Values from experiment

- VSb2 (C16, I4/mcm, Z = 4): volume of the conventional unit cell (experimental) 242 Å³
- CoCl2 (R-3m, hexagonal axes, Z = 3, diffraction): volume of the conventional unit cell (experimental) 190 Å³
- HfB2 (C32, P6/mmm, 3 atoms per cell, B-rich): volume of the conventional unit cell (experimental) 30 Å³
- GdAl8SiAu4 (I4/mmm, 56 atoms per cell, X-ray diffraction): volume of the conventional unit cell (experimental) 1020 Å³